First-principles data

1. hexagonal TiBr2 (P63/mmc): HSE06+D3 calculated energy band gap 1.8 eV
2. orthorhombic NbS2 (Fmm2): PBEsol+DMFT calculated energy band gap 0.0 eV [experimental value: NbS2 (P63/mmc): band gap 0 eV (a metal, no gap)]
3. In3P2As (P-4m2): HSE06 calculated energy band gap 1.0 eV
4. In2Ge2O7 (Fd-3m), +0.75% biaxial strain in the (111) plane: SCAN+rVV10 calculated energy band gap 1.9 eV [experimental value: unstrained In2Ge2O7 (C2/m): band gap 4.43 eV]
5. orthorhombic IrRu (Pmmn): BEEF-vdW calculated energy band gap 0.0 eV
6. trigonal Mg3Cd2ZnTe6 (P3m1): HISS calculated energy band gap 2.3 eV
7. Nb2TaVGe2 (Immm), on the lattice of Hf2TaVGe2: HSE06 calculated energy band gap 0.0 eV
8. orthorhombic Zr8O15 (Pmm2): r2SCAN calculated energy band gap 0.7 eV
9. orthorhombic TaNbWSi6 (Fmm2): HSE03 calculated energy band gap 0.0 eV
10. tetragonal Hf2GeSiO8 (I-4): WC calculated energy band gap 4.5 eV
11. cubic AcVO3 (Pm-3m): r2SCAN calculated energy band gap 0.0 eV
12. GaAl6N4As3 (R3m): vdW-DF-C09 calculated energy band gap 0.0 eV
13. zircon (ZrSiO4), using the r²SCAN-relaxed structure: G0W0 from r2SCAN calculated energy band gap 7.3 eV [experimental value: band gap 7.1 eV (estimate from synchrotron-excited luminescence spectra)]
14. trigonal InGaBP3 (P3m1): HSE06 calculated energy band gap 0.9 eV
15. Mg2SSe (P-4m2), +2.4% uniaxial strain along [001]: HSE06 calculated energy band gap 3.8 eV
16. Al2Te3 (I41md): optB88-vdW calculated energy band gap 1.7 eV [experimental value: Al2Te3 (phase not stated): band gap 2.5 eV]